Calculated properties

According to r2SCAN, at 300 K with vibrations, ordered Hf₀.₅Ti₀.₅Re (space group Fm3̄m, cubic) has a volume at 300 K with vibrations by r2SCAN of 16.26 Å³ per atom. At the r2SCAN+rVV10, at 300 K with vibrations level, corundum-type Ti2O3 (space group R-3c) shows a volume at 300 K with vibrations by r2SCAN of 10.34 Å³ per atom. Measurements on Ti2O3 (R-3c) find a volume of 10.44 Å³/atom (diffraction). At the r2SCAN, at 300 K with vibrations level, BaTb2MgO5 (space group Immm) shows a volume at 300 K with vibrations by r2SCAN of 14.07 Å³ per atom. According to r2SCAN, at 300 K with vibrations, SmTeBr (space group Pnma, orthorhombic) has a volume at 300 K with vibrations by r2SCAN of 28.97 Å³ per atom. At the r2SCAN, at 300 K with vibrations level, chalcopyrite CaGeN₂ shows a volume at 300 K with vibrations by r2SCAN of 13.30 Å³ per atom. According to r2SCAN, at 300 K with vibrations, wurtzite BeO (space group P6₃mc, hexagonal) has a volume at 300 K with vibrations by r2SCAN of 6.96 Å³ per atom. As measured, it has a volume of 6.90 Å³/atom (diffraction). At the r2SCAN, at 300 K with vibrations level, Mg2C (space group Fm-3m) shows a volume at 300 K with vibrations by r2SCAN of 13.53 Å³ per atom. According to r2SCAN, at 300 K with vibrations, TmZn₂ (space group Imma, orthorhombic) has a volume at 300 K with vibrations by r2SCAN of 19.08 Å³ per atom. When it is measured, the volume is 19.50 Å³/atom (diffraction). According to r2SCAN, at 300 K with vibrations, Zn2VO3(IO4) (space group Pc) has a volume at 300 K with vibrations by r2SCAN of 13.13 Å³ per atom. Measurements on it find a volume of 12.99 Å³/atom (293 K, diffraction). At the r2SCAN, at 300 K with vibrations level, MoAsP (space group Cmc21) shows a volume at 300 K with vibrations by r2SCAN of 15.95 Å³ per atom.